Q: What does r2SCAN give for Nb$_3$SiN (Cmcm)?
A: The volume is 14 A^3/atom.

Task: estimate the rev-vdW-DF2 result for Ga$_2$Se$_3$S$_2$ (Cm).
Answer: volume 23 A^3/atom

Task: estimate the vdW-DF-cx result for face-centered cubic W.
Answer: volume 16 A^3/atom
As measured, W (Im-3m) has a volume of 15.85 Å³/atom (diffraction).

Q: What does r2SCAN-L give for Mg$_2$Zn$_2$S$_3$Se (Pm) (-0.8% uniaxial strain along [010])?
A: The volume is 22 A^3/atom.

Q: What does r2SCAN give for YCo$_2$B$_2$C (I4/mmm)?
A: The volume is 11 A^3/atom.

Task: estimate the Tersoff (force field) result for BeO (F$\bar{4}$3m) (+3% biaxial strain in the (001) plane).
Answer: volume 8 A^3/atom
In experiments on unstrained BeO (P63mc), the volume is 6.90 Å³/atom (diffraction).

Task: estimate the r2SCAN+rVV10 result for Tl2PmSmSe4 (P2/m).
Answer: volume 30 A^3/atom

Q: What does r2SCANh give for Ba$_3$SrTi$_2$Re$_2$O$_{12}$ (Pn$\bar{3}$m)?
A: The volume is 13 A^3/atom.